[r2SCAN meta-GGA] BaCuZn2 (R-3m): volume per atom = 23.5 Å^3/atom
[r2SCAN+rVV10] PbO2 (lead dioxide) (No. 87), ε_[110] = -4.5%, uniaxial: volume per atom = 16.9 Å^3/atom; vs experiment: unstrained PbO2 (P42/mnm): volume 13.88 Å³/atom (diffraction)
[r2SCAN meta-GGA] SrAgAuSn2 (I-4m2): volume per atom = 25.5 Å^3/atom
[r2SCAN meta-GGA] EuMgAg5 (No. 119): volume per atom = 20.2 Å^3/atom
[r2SCAN+rVV10] CaAl2Te4 (P4/nbm): volume per atom = 31.3 Å^3/atom
[PET-MAD-S 1.6 (machine-learned potential)] Nb2AlC (R-3m): volume per atom = 14.6 Å^3/atom
[HSE06 hybrid DFT] CaB2C4 (No. 38): volume per atom = 11.3 Å^3/atom
[r2SCAN+rVV10] In2PbF4 (I4/mmm): volume per atom = 18.4 Å^3/atom
[r2SCAN meta-GGA] ZnAlGeN3 (C2221): volume per atom = 11.0 Å^3/atom
[r2SCAN meta-GGA] BaPdGe2 (No. 59): volume per atom = 24.2 Å^3/atom
[PET-MAD-S 1.6 (machine-learned potential)] TaNb2Si6 (No. 24), I212121 ordering, 33% unlike pairs: volume per atom = 14.4 Å^3/atom
[HSE06+D3(BJ)] NbS2 (niobium disulfide) (No. 194), starting from the P63/mmc structure: volume per atom = 17.6 Å^3/atom